Crystal, Space group, Case, Theory, Remark, Result, experimental value
MgCuGe, No. 129, -, r²SCAN, -, energy above hull 7 meV/atom; cohesive energy 3.35 eV/atom; states at Fermi level 0.28 per eV per atom; unenhanced Sommerfeld coefficient 1.98 mJ/(mol K²); density 5.43 g/cm³, -
Sc3AlO6, Cmc21, -, r²SCAN, -, isochoric heat capacity (50 K) 12 J/(mol K); isochoric heat capacity (100 K) 55 J/(mol K); isochoric heat capacity (200 K) 136 J/(mol K); isochoric heat capacity (298 K) 181 J/(mol K); isochoric heat capacity (600 K) 228 J/(mol K); isochoric heat capacity (1000 K) 241 J/(mol K), -
Gd2RuPt, No. 123, -, r²SCAN, -, energy above hull 9 meV/atom; cohesive energy 5.77 eV/atom; states at Fermi level 0.24 per eV per atom; unenhanced Sommerfeld coefficient 2.28 mJ/(mol K²); density 12.17 g/cm³; formation energy with spin-orbit coupling -0.744 eV/atom, -
Rb2NpO4, No. 139, -, "harmonic phonons (r2SCAN+U, with PBEsol+U's Born charges)", -, ratio of the lowest phonon gap's upper edge to its lower (1 if there is no gap) by r2SCAN+U 1.07; zero-point energy by r2SCAN+U 45.9 meV per atom; vibrational entropy at 298 K by r2SCAN+U 207.9 J/(mol K); harmonic heat capacity at 298 K by r2SCAN+U 150.5 J/(mol K), -
VRe3Te8, No. 166, -, PBEsol+DMFT, -, electronic heat capacity coefficient γ 26.08 mJ/(mol K²), -
Ni5Ge, No. 12, -, PBEsol+DMFT, -, electronic heat capacity coefficient γ 27.870 mJ/(mol K²), -
Ti10GeSb6, No. 162, -, r²SCAN, -, energy above hull 0.0 meV/atom; cohesive energy 4.50 eV/atom; states at Fermi level 0.69 per eV per atom; unenhanced Sommerfeld coefficient 27.7 mJ/(mol K²); density 6.83 g/cm³; formation energy with spin-orbit coupling -0.621 eV/atom, -
hcp Ca, P63/mmc, -, PET-OMAD-S (machine-learned potential), -, lowest optical phonon at the zone centre (negative if imaginary) 71.11 cm⁻¹; mean linear thermal expansion coefficient at 300 K 20.46 10⁻⁶/K; thermal expansion coefficient across the c axis at 300 K 21.14 10⁻⁶/K; thermal expansion coefficient along the c axis at 300 K 19.11 10⁻⁶/K; mean Grüneisen parameter at 300 K 1.103; heat capacity at constant pressure at 300 K 24.82 J/(mol K), "Ca (Fm-3m): linear thermal expansion coefficient = 22.3 10⁻⁶/K (298 K, CRC Handbook value), Grüneisen parameter = 1.1 (298 K, approximate); Ca (fcc, Fm-3m): linear thermal expansion coefficient = 23 10⁻⁶/K (293 to 373 K); Ca (solid I): heat capacity = 6.3 cal/(mol K) (298 K); Ca (α (A1), Fm-3m): linear thermal expansion coefficient = 22 10⁻⁶/K (273 to 373 K)"
lutetium oxide (Lu2O3), No. 167, -, r²SCAN, -, isochoric heat capacity (50 K) 20.5 J/(mol K); isochoric heat capacity (100 K) 47.0 J/(mol K); isochoric heat capacity (200 K) 83.5 J/(mol K); isochoric heat capacity (298 K) 101.5 J/(mol K); isochoric heat capacity (600 K) 118.0 J/(mol K); isochoric heat capacity (1000 K) 122.0 J/(mol K), "Lu2O3 (Ia-3): heat capacity = 101.8 J/(mol K) (298.15 K, evaluated compilation)"
NbMo3Se7Te, No. 156, -, PBEsol+DMFT, -, electronic heat capacity coefficient γ 8.05 mJ/(mol K²), -
Co2Al2Si, No. 164, "double counting: fixed, bands: pbesol, kelvin: 600", PBEsol+DMFT at 600 K with a fixed double counting, -, "magnetic ions' share of the states at the poorer edge of the gap by DMFT, taken as 0 if there is no gap or a wide band sets it 0.00 %; electronic heat capacity coefficient by DMFT 9.0 mJ/(mol K²)", -
Ag5SF4, No. 87, -, r²SCAN, -, energy above hull 4 meV/atom; cohesive energy 3.06 eV/atom; states at Fermi level 0.48 per eV per atom; unenhanced Sommerfeld coefficient 11.2 mJ/(mol K²); density 7.08 g/cm³, -
Mn3CAs, Cmcm, -, r²SCAN, -, energy above hull 61 meV/atom; cohesive energy 4.22 eV/atom; states at Fermi level 0.36 per eV per atom; unenhanced Sommerfeld coefficient 4.25 mJ/(mol K²); density 6.77 g/cm³, -
Sr(PF6)F, P-1, -, r²SCAN, -, vibrational entropy (50 K) 26.1 J/(mol K); vibrational entropy (100 K) 68.4 J/(mol K); vibrational entropy (200 K) 141.3 J/(mol K); vibrational entropy (298 K) 201.6 J/(mol K); vibrational entropy (600 K) 333.0 J/(mol K); vibrational entropy (1000 K) 441.9 J/(mol K), -
Rh3Ir2Pd, No. 123, -, r²SCAN, -, energy above hull 31 meV/atom; cohesive energy 5.77 eV/atom; states at Fermi level 1.23 per eV per atom; unenhanced Sommerfeld coefficient 17.40 mJ/(mol K²); density 15.71 g/cm³; formation energy with spin-orbit coupling -0.002 eV/atom, -
Y2Ni3CuAs4, No. 115, -, r²SCAN, -, energy above hull 80 meV/atom; cohesive energy 4.55 eV/atom; states at Fermi level 0.34 per eV per atom; unenhanced Sommerfeld coefficient 8.0 mJ/(mol K²); density 7.37 g/cm³, -
LaPtIn4, No. 63, -, r²SCAN, -, energy above hull 0.0 meV/atom; cohesive energy 3.90 eV/atom; states at Fermi level 0.31 per eV per atom; unenhanced Sommerfeld coefficient 4.44 mJ/(mol K²); density 9.10 g/cm³; formation energy with spin-orbit coupling -0.691 eV/atom, -
CuNi3O4, No. 140, -, "harmonic phonons (r2SCAN+U, with PBEsol+U's Born charges)", -, ratio of the lowest phonon gap's upper edge to its lower (1 if there is no gap) by r2SCAN+U 1; zero-point energy by r2SCAN+U 58.8 meV per atom; vibrational entropy at 298 K by r2SCAN+U 155.2 J/(mol K); harmonic heat capacity at 298 K by r2SCAN+U 162.4 J/(mol K); harmonic heat capacity per volume at 298 K by r2SCAN+U 3.64 MJ/(m³·K), -
Ce2Rh6P, Fm-3m, -, r²SCAN, -, energy above hull 0.0 meV/atom; cohesive energy 5.78 eV/atom; states at Fermi level 0.66 per eV per atom; unenhanced Sommerfeld coefficient 13.86 mJ/(mol K²); density 10.38 g/cm³, -
Pd4Pt2Au, No. 12, -, r²SCAN, -, energy above hull 25 meV/atom; cohesive energy 4.49 eV/atom; states at Fermi level 1.45 per eV per atom; unenhanced Sommerfeld coefficient 23.94 mJ/(mol K²); density 15.64 g/cm³; formation energy with spin-orbit coupling -0.044 eV/atom, -
iron(II) sulfide (FeS), No. 187, at 12 GPa, PBEsol+DMFT, not the ground state, electronic heat capacity coefficient γ 19.750 mJ/(mol K²), "FeS (P4/nmm): Sommerfeld coefficient = 5.1 mJ/(mol K²) (at a low temperature, from the heat capacity, on a single crystal)"
NaBa2OsO6, Fm-3m, -, r²SCAN, -, energy above hull 0.0 meV/atom; cohesive energy 5.24 eV/atom; states at Fermi level 0.38 per eV per atom; unenhanced Sommerfeld coefficient 9.0 mJ/(mol K²); density 6.84 g/cm³; formation energy with spin-orbit coupling -2.213 eV/atom, -
La4NiZn, F-43m, -, r²SCAN, -, energy above hull 22 meV/atom; cohesive energy 3.85 eV/atom; states at Fermi level 0.85 per eV per atom; unenhanced Sommerfeld coefficient 12.00 mJ/(mol K²); density 6.68 g/cm³, -
CsTlPb, No. 8, -, r²SCAN, -, isochoric heat capacity (50 K) 61.2 J/(mol K); isochoric heat capacity (100 K) 70.8 J/(mol K); isochoric heat capacity (200 K) 73.8 J/(mol K); isochoric heat capacity (298 K) 74.4 J/(mol K); isochoric heat capacity (600 K) 74.7 J/(mol K); isochoric heat capacity (1000 K) 74.7 J/(mol K), -